Calculated properties

When DyBi2O4I (P4/mmm) is calculated with r²SCAN, the vibrational entropy (50 K) is 32.0 J/(mol K), the vibrational entropy (100 K) is 85.6 J/(mol K), the vibrational entropy (200 K) is 172.0 J/(mol K), the vibrational entropy (298 K) is 236.0 J/(mol K), the vibrational entropy (600 K) is 364.8 J/(mol K) and the vibrational entropy (1000 K) is 464.0 J/(mol K). When monoclinic chlorate of potash (KClO3) is calculated with r²SCAN, the vibrational entropy (50 K) is 20.5 J/(mol K), the vibrational entropy (100 K) is 55.5 J/(mol K), the vibrational entropy (200 K) is 104.5 J/(mol K), the vibrational entropy (298 K) is 139.0 J/(mol K), the vibrational entropy (600 K) is 211.5 J/(mol K) and the vibrational entropy (1000 K) is 271.0 J/(mol K). Experiment gives it a standard entropy of 143.1 J/(mol K) (298.15 K, evaluated compilation). We ran r²SCAN on MgTiSiO5 (Cc) and found that its vibrational entropy (50 K) is 4.8 J/(mol K), its vibrational entropy (100 K) is 23.2 J/(mol K), its vibrational entropy (200 K) is 74.4 J/(mol K), its vibrational entropy (298 K) is 122.4 J/(mol K), its vibrational entropy (600 K) is 233.6 J/(mol K) and its vibrational entropy (1000 K) is 328.0 J/(mol K). When rock-salt europium telluride (EuTe) (Fm-3m) is calculated with r2SCAN+rVV10, the vibrational entropy (50 K) is 17.8 J/(mol K), the vibrational entropy (100 K) is 43.4 J/(mol K), the vibrational entropy (200 K) is 75.2 J/(mol K), the vibrational entropy (298 K) is 94.8 J/(mol K), the vibrational entropy (600 K) is 129.2 J/(mol K) and the vibrational entropy (1000 K) is 154.6 J/(mol K). In experiments on it, the standard entropy is 113.8 J/(mol K) (rock-salt, 298 K). When Ba5(BO3)3(CN) (C2221) is calculated with r²SCAN, the vibrational entropy (50 K) is 57 J/(mol K), the vibrational entropy (100 K) is 165 J/(mol K), the vibrational entropy (200 K) is 344 J/(mol K), the vibrational entropy (298 K) is 473 J/(mol K), the vibrational entropy (600 K) is 741 J/(mol K) and the vibrational entropy (1000 K) is 963 J/(mol K). When Y2Al3Si2 (C2/m) is calculated with r²SCAN, the vibrational entropy (50 K) is 8.4 J/(mol K), the vibrational entropy (100 K) is 44.8 J/(mol K), the vibrational entropy (200 K) is 123.2 J/(mol K), the vibrational entropy (298 K) is 183.4 J/(mol K), the vibrational entropy (600 K) is 298.2 J/(mol K) and the vibrational entropy (1000 K) is 386.4 J/(mol K). When Pt2GeO6 (C2/m) is calculated with r2SCAN+rVV10, the vibrational entropy (50 K) is 9.9 J/(mol K), the vibrational entropy (100 K) is 32.4 J/(mol K), the vibrational entropy (200 K) is 86.4 J/(mol K), the vibrational entropy (298 K) is 139.5 J/(mol K), the vibrational entropy (600 K) is 267.3 J/(mol K) and the vibrational entropy (1000 K) is 374.4 J/(mol K). We ran r2SCAN+U on CoCrV4O12 (P1) and found that its vibrational entropy (50 K) is 27 J/(mol K), its vibrational entropy (100 K) is 90 J/(mol K), its vibrational entropy (200 K) is 230 J/(mol K), its vibrational entropy (298 K) is 347 J/(mol K), its vibrational entropy (600 K) is 607 J/(mol K) and its vibrational entropy (1000 K) is 823 J/(mol K).